Task: estimate the BEEF-vdW result for ZrTiS3Se (Cm).
Answer: volume per atom 23.8 Å³ per atom

Task: estimate the r2SCAN result for CoRuAl₂ (Fm3̄m).
Answer: volume per atom 12.4 Å³ per atom

Task: estimate the r2SCAN result for Sc4FeCu (P4/mmm).
Answer: volume per atom 19.9 Å³ per atom

Task: estimate the MACE-MPA-0 (machine-learned potential) result for LaY₂Lu₃O₉ (Cm).
Answer: volume per atom 13.9 Å³ per atom

Task: estimate the r2SCAN+rVV10 result for Hg₂CdZnSe₄ (I4̄).
Answer: volume per atom 27.0 Å³ per atom

Experimentally, SnO2 (P42/mnm) has a volume of 11.91 Å³/atom (diffraction).
Task: estimate the r2SCAN result for fluorite-type SnO₂.
Answer: volume per atom 10.8 Å³ per atom

Task: estimate the LDA result for SrAuCuGe₂ (I4̄m2) (+2.25% (001) biaxial strain).
Answer: volume per atom 19.5 Å³ per atom

Task: estimate the r2SCAN result for Cs₆Ag₃AuI₂ (C2).
Answer: volume per atom 55.5 Å³ per atom

Q: What does r2SCAN give for Bi3OsTa12O36 (Cm)?
A: The volume per atom is 12.8 Å³ per atom.

Q: What does r2SCAN+rVV10 give for Ca₂PtN₂ (I4/mmm)?
A: The volume per atom is 15.8 Å³ per atom.

Q: What does r2SCAN+rVV10 give for YRhTe (F4̄3m)?
A: The volume per atom is 22.6 Å³ per atom.

Task: estimate the r2SCAN result for Mn₄SnSe₈ (R3̄m).
Answer: volume per atom 24.1 Å³ per atom

Q: What does r2SCAN give for C15 PrFe2 (Fd-3m)?
A: The volume per atom is 17.9 Å³ per atom.

As measured, MoO3 (Pnma) has a volume of 12.69 Å³/atom (diffraction).
Task: estimate the LDA result for α-MoO₃.
Answer: volume per atom 11.9 Å³ per atom

Q: What does r2SCAN give for Li₂IrCuH₆ (P3̄m1)?
A: The volume per atom is 9.7 Å³ per atom.

Q: What does PET-OMAD-S (machine-learned potential) give for SrNiSO₆ (P312) (+0.5% (0001) biaxial strain)?
A: The volume per atom is 11.4 Å³ per atom.

Task: estimate the r2SCAN+rVV10 result for VOI₂Br (C2/m).
Answer: volume per atom 26.6 Å³ per atom

Q: What does r2SCAN give for Na₂Ba₄Sn₇Sb₂O₂₄ (P1̄)?
A: The volume per atom is 15.4 Å³ per atom.

Q: What does SevenNet-l3i5 (machine-learned potential) give for LaPt2Si2 (Fmmm)?
A: The volume per atom is 18.6 Å³ per atom.

Task: estimate the r2SCAN result for SrAgAu (Pnma).
Answer: volume per atom 24.9 Å³ per atom

Task: estimate the HSE12s result for Nb2B (R-3m).
Answer: volume per atom 14.1 Å³ per atom

Task: estimate the PET-OMAD-S (machine-learned potential) result for Mg₂CuAlSe₄ (I4̄) (at 6 GPa).
Answer: volume per atom 21.6 Å³ per atom

Q: What does r2SCAN give for MgZr (P4/nmm)?
A: The volume per atom is 23.0 Å³ per atom.

Q: What does r2SCAN give for SrPdSn₄ (Cmcm)?
A: The volume per atom is 25.9 Å³ per atom.

Q: What does r2SCAN give for SrAu₅Sn₂ (Immm)?
A: The volume per atom is 22.8 Å³ per atom.

Task: estimate the r2SCANh result for BaSrTi₂O₆ (P4mm).
Answer: volume per atom 12.3 Å³ per atom

Task: estimate the PBEsol result for Ti3Ru4Al (I4/mmm).
Answer: volume per atom 13.9 Å³ per atom

Q: What does r2SCAN+U give for Mg₃₀FeSnO₃₂ (P4/mmm)?
A: The volume per atom is 9.6 Å³ per atom.

Task: estimate the r2SCAN result for MoGaAl (P1).
Answer: volume per atom 15.1 Å³ per atom

Task: estimate the rVV10 result for ordered SbSe₁.₅S₀.₅ (Cm).
Answer: volume per atom 27.6 Å³ per atom

Task: estimate the r2SCAN result for Cs2KRhH6 (Fm-3m).
Answer: volume per atom 17.3 Å³ per atom

Task: estimate the r2SCAN+rVV10 result for C₁₃H₁₉NO₅ (P2₁).
Answer: volume per atom 8.4 Å³ per atom